What is the first electron affinity of boron? It is 0.28 eV.

In the gas phase, carbon has a first electron affinity of 1.26 eV as a free atom.

Nitrogen has no positive first electron affinity: its atomic anion is unbound.

The measured first electron affinity of oxygen is 1.46 eV.

Tables give the first electron affinity of fluorine as 3.40 eV.

What is the first electron affinity of neon? It is zero or negative, since the atom doesn't bind an extra electron.